Formula	Symmetry	Theory	Remark	Magnetic moment [Bohr magnetons per atom]	experimental value
F₆GaKTl₂	#148	r2SCAN+rVV10	-	0.00	-
Mo₂PaTa	#225	DFT (PBEsol)	-	0.00	-
monoclinic NaSbS2	C2/c	DFT (PBE)	-	0.00	-
CuSc₂	#139	DFT (PBE)	-	0.13	-
F₁₂HIr₂Na₅	#2	r2SCAN meta-GGA	-	0.00	-
KMgInSb2	P2/m	HSEsol	-	0.00	-
C14 Fe₂Hf	-	r2SCAN meta-GGA	-	1.20	Fe2Hf (Fd-3m): net moment 1.12 μB/atom (at 4.2 K)
Ge₂K₂O₈Te	#12	r2SCAN+rVV10	-	0.00	-
AgErSe₂	#166	r2SCAN+rVV10	4f moments left out	0.00	-
YAu2Ga2	I4/mmm	r2SCAN meta-GGA	-	0.00	-
GeHfTe	#129	DFT (PBE)	-	0.00	-
Cs2SnSiI6	I4/m	r2SCAN+rVV10	-	0.00	-
O₄SiW	#12	r2SCAN+U	-	0.00	-
Bi₂Ca	#63	r2SCAN+rVV10	-	0.00	-
strontium magnesium tungstate (Sr₂MgWO₆)	#148	r2SCAN meta-GGA	-	0.00	-
Br₂ClSc	#12	r2SCAN+rVV10	-	0.00	-
potassium carbonate (K₂CO₃)	#194	DFT (PBE)	-	0.00	-
HgO₂Tl₂	#164	DFT (PBEsol)	-	0.00	-
Mn₂NiO₆Pt	#65	r2SCAN+U	-	0.43	-
HfN₂U	#166	HSE06 hybrid DFT	-	0.56	-
InNbS₂	#194	r2SCAN meta-GGA	-	0.00	-
double perovskite MgO₆Pb₂Te	#148	r2SCAN meta-GGA	-	0.00	-
CTc₂	#162	r2SCAN meta-GGA	-	0.00	-
SeSn₂Te	#31	r2SCAN+rVV10	-	0.00	-